| crystal | space group | case | theory | remark | result | experiment |
|---|---|---|---|---|---|---|
| La2InGaO6 | P21/c | at 300 K | DFT (r2SCAN) | - | frequency below which heat is carried (50%) 56 cm-1; frequency below which heat is carried (90%) 183 cm-1 | - |
| Y2Mo3Si4 | P21/c | Mo 3d core level, reference: molybdenum, in space group 229 | DFT (r2SCAN) | - | binding energy from the Fermi level 227.51 eV; binding energy shift -0.39 eV; initial state part of the shift -0.20 eV; screening part of the shift -0.19 eV | - |
| Tl2PbCeSe4 | P2/m | - | r2SCAN+rVV10 | - | hole mass (along b) 0.24 m_e; hole mass (along [101]) 0.43 m_e; hole mass (at 4° from [10−1]) 32 m_e | - |
| Y₃MnIn₃Ge₂ | P-62m, no. 189 | - | DFT (r2SCAN) | - | field gradient Vzz (Y) -1.79 ×10²¹ V/m²; field gradient's asymmetry (Y) 0.57; field gradient Vzz (Mn) -0.48 ×10²¹ V/m²; field gradient's asymmetry (Mn) 0.00; quadrupole coupling size (Mn) 3.84 MHz; highest NQR line (Mn) 1.15 MHz | - |
| B₅N₃PAs | Imm2, no. 44 | under biaxial strain of +3% in the (100) plane | hybrid DFT (HSE06) | - | computed band gap 1.1 eV | - |
| MgGeO₃ ilmenite | - | -1% strain applied along the [0001] axis | PET-OMAD-S (machine-learned potential) | - | volume 10 Å³/atom | unstrained MgGeO3 (R-3): volume 9.67 Å³/atom (diffraction) |
| 1T-TaTe₂ | P-3m1, no. 164 | sheet, 2L | r2SCAN+D3(BJ) | - | work function 4.5 eV | - |
| Sc₄Zn₂Al₅ | P2/m, no. 10 | - | DFT (r2SCAN) | - | plasma frequency 3.73 eV; rms Fermi velocity 3.91 ×10⁵ m/s; resistivity times mean free path 15.4 ×10⁻¹⁶ Ω m²; lowest plasma frequency 3.23 eV; highest plasma frequency 4.43 eV; resistivity times mean free path along best axis 12.2 ×10⁻¹⁶ Ω m² | - |
| Sc₄GaSnN₂ | P-6m2, no. 187 | - | DFT (r2SCAN) | - | interband ε2 (0.5 eV) 35; interband ε2 (0.75 eV) 27; interband ε2 (1 eV) 27; interband ε2 (1.25 eV) 31; interband ε2 (1.5 eV) 18; interband ε2 (2 eV) 14 | - |
| LaNiCuSi2 | P4/nmm | (001) surface, ending in La over Si | DFT (r2SCAN) | - | work function 2.3 eV | - |
| KAuSe | Cmcm, no. 63 | K monovacancy (VK), at the chemical potential limit most favorable to the defect | r2SCAN+rVV10 with HSE06 band edges | further charges may be stable | formation energy with Fermi level in mid gap 0.20 eV | - |
| LiVF₃ | R3c, no. 161 | - | r2SCAN+U | - | density 3.51 g/cm³; energy above competing phases 23 meV/atom | - |
| GaAl₂SnSe₆ | C2/c, no. 15 | - | r2SCAN+rVV10 | - | bulk modulus 19 GPa | - |
| Cd3MgS2Te2 | R3m | - | DFT (r2SCAN) | without LO-TO splitting | highest zone-center phonon 364 cm-1 | - |
| RhPd₅In₂ | Pbam, no. 55 | - | DFT (r2SCAN) | - | electrons per atom (filled shells, In 5p) 1.9; band centre from the Fermi level (filled shells, In 5p) -3.64 eV | - |
| CeOs₄B₄ | P4₂/n, no. 86 | (1 0 0) face, outermost layer a half layer of Ce, subsurface Os | DFT (r2SCAN) | - | tensile surface stress averaged over directions -0.5 N/m | - |
| Mg(0001) on a TiAl-ended Ti₃AlN(111) (antiperovskite type) substrate | - | - | r2SCAN+rVV10 | - | work of separation 2.41 J/m²; work of adhesion (at most twice the metal's surface energy) 1.33 J/m²; contact angle 0 degrees; spacing 2.45 Å | - |
| Ni₅CuSb₂ | R-3m, no. 166 | R-3m-type order, 100% pairs of dissimilar atoms | hybrid DFT (HSE06) | - | density of states within about 0.4 eV of the Fermi level 0.385 states/eV per atom | - |
| Li₆HfZr₂N₆ | P-31m, no. 162 | - | r2SCAN shifted to the HSE06 gap | - | refractive index at 589 nm (across c) 2.77; refractive index at 589 nm (along c) 2.44 | - |
| C₁₈H₁₈ClNOS | P-1, no. 2 | - | r2SCAN+rVV10 | - | energy above hull 209 meV/atom; cohesive energy 4.89 eV/atom; density 1.42 g/cm³ | - |
| Cu₂ZnTeO₆ | C2/c, no. 15 | - | hybrid DFT (HSE06) | - | sizes of the largest moments within atomic spheres (Cu) 0.74 μB | - |
| SmCoGe2 | Cmcm | - | DFT (r2SCAN) | - | percent change of axes for 1 percent of volume (a) 0.42; percent change of axes for 1 percent of volume (b) 0.26; percent change of axes for 1 percent of volume (c) 0.32 | - |
| LaSiP₃ | Pna2₁, no. 33 | - | DFT (r2SCAN) | - | magnetic moment 0.0 μB/atom | - |
| USn | R-3m, no. 166 | +0.8% strain applied along the [0001] axis | PBEsol+SOC | - | magnetic moment 0.9 μB/atom | - |